According to an estimate of Ce³⁺'s light (PBEsol ΔSCF and a learned potential's force constants, scaled to measurement), Rb2LiGdH6 (space group Fm-3m, no. 225) has an estimated E_em (Ce³⁺, 5d→4f) of 2.12 eV.
According to r2SCAN+rVV10, NaNbOBr4 (space group C2, no. 5) has a mean atomic volume of 25.8 Å³ per atom.